crystal & space group & system & measured & functional & remark & result \\
\hline
Cs$_2$SiF$_6$ & Fm$\bar{3}$m & CB electrons & - & HSE06+SOC & - & absolute Seebeck coefficient S(T = 300 K) at doping level N = 1e+18 cm⁻³ -409 μV/K; absolute Seebeck coefficient S(T = 300 K) at doping level N = 1e+19 cm⁻³ -218 μV/K; absolute Seebeck coefficient S(T = 300 K) at doping level N = 1e+20 cm⁻³ -71 μV/K \\
Sc$_4$PTe$_4$ & C2/m & - & - & DFT-r2SCAN & - & E$_{form}$ -1.51 eV atom⁻¹ \\
Ti$_3$AlO$_8$ & Pmmn & - & - & r²SCAN+U & - & rigidity modulus 61 GPa; modulus of elasticity 165 GPa \\
IrRuO$_3$ & Pm & - & - & DFT-r2SCAN & - & net spin moment 0.01 μ_B/atom \\
MgBeGeSiAs4 & I-4 & - & - & DFT-r2SCAN & - & E$_{form}$ -0.29 eV atom⁻¹ \\
TcCuO$_4$ & I$\bar{4}$ & - & - & DFT-r2SCAN & - & calculated E$_g$ (direct) 1.12 eV \\
Au$_{11}$CaGe & C2/m & - & - & DFT-r2SCAN & - & unscreened intraband plasma energy 5.03 eV; smallest principal Drude plasma energy ħω_p 4.70 eV; plasmonic quality factor −ε$_1$/ε$_2$ at 633 nm 0.83; solar absorptance α$_s$ (opaque) 30 %; daylight transmittance of a 10 nm film 34 %; spectral extent of optical hyperbolicity 0.00 eV \\
Pt$_3$Ca$_2$O$_8$ & R$\bar{3}$m & mobile holes (h⁺) & - & HSE06+SOC & - & absolute Seebeck coefficient S(T = 300 K) at doping level N = 1e+18 cm⁻³ 646 μV/K; absolute Seebeck coefficient S(T = 300 K) at doping level N = 1e+19 cm⁻³ 448 μV/K; absolute Seebeck coefficient S(T = 300 K) at doping level N = 1e+20 cm⁻³ 254 μV/K; absolute Seebeck coefficient S(T = 300 K) at doping level N = 1e+21 cm⁻³ 91 μV/K \\
Ga$_2$I$_3$Br & C2 & - & - & r²SCAN+D3(BJ) & doubtful: it relaxed to a cell whose proportions differ from the given one's by over 8% & average volume per atom 39.9 Å³ per atom \\
IrRh & P4/mmm & - & - & DFT-r2SCAN & - & calculated band gap 0.00 eV \\
TiH$_2$(101) [I4/mmm]/LiCl(100) [Fm$\bar{3}$m] interface & - & - & - & r²SCAN+rVV10 with HSE06 band edges & this method failed a lab check: a barrier's change between two metals on one substrate & electron injection barrier 3.69 eV; hole injection barrier 4.20 eV \\
Rh$_5$Ca$_2$B$_4$ & Fmmm & - & - & DFT-r2SCAN & - & reflectivity at 450 nm 44 %; reflectivity at 550 nm 48 %; reflectivity at 633 nm 54 %; reflectivity at 650 nm 55 % \\
In$_2$CuNiCo$_2$Ti$_2$ & P4/nmm & - & - & DFT-PBEsol & - & bulk modulus B$_0$ 160 GPa \\
MnZnBaF$_7$ & P2$_1$/c & - & - & r²SCAN+U & - & shortest Mn–F bond length 1.82 Å; shortest Zn–F bond length 1.91 Å; shortest Ba–F bond length 2.61 Å \\
SnFe$_3$ & P6$_3$/mmc & under uniaxial strain of -0.5% in the [1$\bar{1}$00] direction & unstrained SnFe3 (P63/mmc): saturation moment per atom 1.7 μB (single crystal, 2 K, SQUID magnetometry) & DFT-HSE06 & - & net spin moment 2.09 μ_B/atom \\
a-Al$_{0.7}$Ti$_{0.3}$ON$_{0.43}$/GaN interface & - & - & - & r²SCAN with hybrid band edges & a learned potential made the glass & hole injection barrier 0.13 eV \\
CuK$_3$F$_7$ & P4/mbm & - & - & DFT-r2SCAN & - & shortest Cu–F bond length 1.76 Å; shortest K–F bond length 2.62 Å \\
PdPtIn2 & Fm-3m & - & - & DFT-r2SCAN & - & unscreened intraband plasma energy 7.80 eV; lowest plasmon energy ħω_pl 11.50 eV; plasmonic quality factor −ε$_1$/ε$_2$ at 633 nm 0.34; solar absorptance α$_s$ (opaque) 30 %; daylight transmittance of a 10 nm film 43 %; interband ε$_2$ averaged over 800–2500 nm 6.4 \\
ScAs3S6 & P-1 & - & - & r²SCAN+rVV10 & - & ρ 3.40 g/cm3; energy relative to the most stable decomposition products 48 meV atom⁻¹; E$_{coh}$ 3.82 eV atom⁻¹ \\
Cr$_2$SrCs$_3$Br$_9$ & P$\bar{3}$m1 & - & - & DFT-HSE06 & - & calculated band gap 1.55 eV \\
Sn$_2$In$_2$Y & Cmcm & - & - & DFT-r2SCAN & - & Bader volume averaged over Y sites 17.3 Å³; Bader volume averaged over In sites 26.2 Å³; Bader volume averaged over Sn sites 30.2 Å³ \\
PdCaSi & P2$_1$/c & - & - & DFT-r2SCAN & - & electric field gradient V$_{zz}$ at Ca 1.26 ×10²¹ V/m²; EFG asymmetry parameter η at the Ca site 0.93; absolute value of the nuclear quadrupole coupling constant of calcium 1.25 MHz; highest nuclear quadrupole resonance frequency of calcium 0.242 MHz; electric field gradient V$_{zz}$ at Si 2.79 ×10²¹ V/m²; EFG asymmetry parameter η at the Si site 0.93 \\
Zr$_3$Hf & P6$_3$/mmc & - & - & isotropic Eliashberg theory in r²SCAN & - & isotropic Migdal–Eliashberg critical temperature 0.6 K \\
Fe6CoGe & R3m & - & - & DFT-r2SCAN & - & rigidity modulus 75 GPa; modulus of elasticity 196 GPa \\
BS2 & P21/c & Br on S's site, site 4e at 0.24 0.03 0.27, in the growth that favours it most & - & r²SCAN+rVV10 with HSE06 band edges & - & ΔE$_f$(q = +1) with the Fermi energy at the VBM 1.45 eV; ΔE$_f$(q = 0) with the Fermi energy at the VBM 2.52 eV; ΔE$_f$(q = -1) with the Fermi energy at the VBM 4.19 eV \\
C$_5$H$_{13}$KN$_2$O$_9$P$_2$ & P$\bar{1}$ & - & - & r²SCAN+rVV10 & - & rigidity modulus 9.9 GPa; modulus of elasticity 26.4 GPa; lateral contraction ratio ν 0.34; ρ 1.92 g/cm3; inverse volume compressibility 25.7 GPa; universal anisotropy index (5G_V/G$_R$ + K$_V$/K$_R$ − 6) 5.2 \\
Ag$_3$Sn/6H-SiC(000$\bar{1}$) metal-semiconductor junction & - & - & - & r²SCAN with HSE06 band edges & this method failed its lab check & electron injection barrier 2.52 eV; hole injection barrier 0.39 eV \\
Cu$_4$LaP$_3$ & P4/mmm & - & - & DFT-r2SCAN & - & absolute value of the nuclear quadrupole coupling constant of copper 9.43 MHz; highest nuclear quadrupole resonance frequency of copper 4.98 MHz \\
TaOsCsO$_6$ & Imma & - & - & DFT-r2SCAN & - & molecular-field ordering temperature 223 K; Curie–Weiss temperature 223 K; bandwidth of spin-wave excitations 125 meV \\
Hf$_2$B & R3m & - & - & DFT-r2SCAN & - & min. optical phonon freq. at Γ (imag. as negative) 43.54 cm-1 \\
Cr$_2$Se$_3$ & P$\bar{1}$ & - & - & DFT-r2SCAN & - & Bader volume averaged over Cr sites 10.7 Å³; Bader volume averaged over Se sites 26.8 Å³ \\
Zn$_3$IrSc$_3$Ge$_2$ & P$\bar{6}$2m & - & - & DFT-r2SCAN & - & rigidity modulus 56.4 GPa; modulus of elasticity 144 GPa; lateral contraction ratio ν 0.28; ρ 7.17 g/cm3; inverse volume compressibility 108 GPa; universal anisotropy index (5G_V/G$_R$ + K$_V$/K$_R$ − 6) 0.39 \\